DFT results

Experimentally, ScS (Fm-3m) has a Sommerfeld coefficient of 5.16 mJ/(mol K²) (below 9 K, from the specific heat, on a polycrystal). Calculations on rock-salt ScS [Fm-3m, no. 225] (spin-orbit: if heavy) with r2SCAN with the coupling to phonons yield a Sommerfeld coefficient γ in r2SCAN, with any correction for spin-orbit coupling of 4.56 mJ/(mol K²).
In experiments on WB (I41/amd), the Sommerfeld coefficient is 2.12 mJ/(mol K²). With Eliashberg theory (on r2SCAN's linear response, with PBEsol's spin-orbit correction), we obtain for α-WB a Sommerfeld coefficient γ in r2SCAN, with any correction for spin-orbit coupling of 1.96 mJ/(mol K²), a superconducting temperature by anisotropic Eliashberg theory in r2SCAN, with any correction for spin-orbit coupling of 1.4 K, an electron-phonon coupling λ in r2SCAN, with any correction for spin-orbit coupling of 0.47, a superconducting temperature by isotropic Eliashberg theory in r2SCAN, with any correction for spin-orbit coupling of 1.3 K, a spread of the superconducting gap over the Fermi surface in r2SCAN, with any correction for spin-orbit coupling of 50 % and a London penetration depth without defects in r2SCAN, with any correction for spin-orbit coupling of 42 nm.
When Au (Fm-3m) is measured, the Sommerfeld coefficient is 0.743 mJ/(mol K²) (low-temperature calorimetry) and the electron–phonon coupling constant is 0.13 (femtosecond pump-probe reflectivity). Calculations on Au with Eliashberg theory (on r2SCAN's linear response, with PBEsol's spin-orbit correction) yield a Sommerfeld coefficient γ in r2SCAN, with any correction for spin-orbit coupling of 0.83 mJ/(mol K²), a superconducting temperature by anisotropic Eliashberg theory in r2SCAN, with any correction for spin-orbit coupling of 0.0 K, an electron-phonon coupling λ of 0.23, a superconducting temperature by isotropic Eliashberg theory of 0.0 K, a product of λ and the phonons' mean square energy in r2SCAN, with any correction for spin-orbit coupling of 22 meV² and a logarithmic mean energy of the phonons that couple in r2SCAN, with any correction for spin-orbit coupling of 8.4 meV.
Experimentally, PdTe2 (P-3m1) has a Sommerfeld coefficient of 6 mJ/(mol K²) (from 0.4 to 3 K, from the normal state's heat capacity, on a single crystal), an electron–phonon coupling constant of 0.59 (polycrystal, by McMillan's formula, McMillan formula with mu* = 0.13) and a superconducting temperature of 1.69 K (C6). Calculations on PdTe2 [P-3m1] with Eliashberg theory (on r2SCAN's linear response, with PBEsol's spin-orbit correction) yield a Sommerfeld coefficient γ in r2SCAN, with any correction for spin-orbit coupling of 5.47 mJ/(mol K²), a superconducting temperature by anisotropic Eliashberg theory in r2SCAN, with any correction for spin-orbit coupling of 1.5 K, an electron-phonon coupling λ of 0.56, a superconducting temperature by isotropic Eliashberg theory of 1.3 K, a spread of the superconducting gap over the Fermi surface in r2SCAN, with any correction for spin-orbit coupling of 61 % and a London penetration depth without defects in r2SCAN, with any correction for spin-orbit coupling of 50 nm.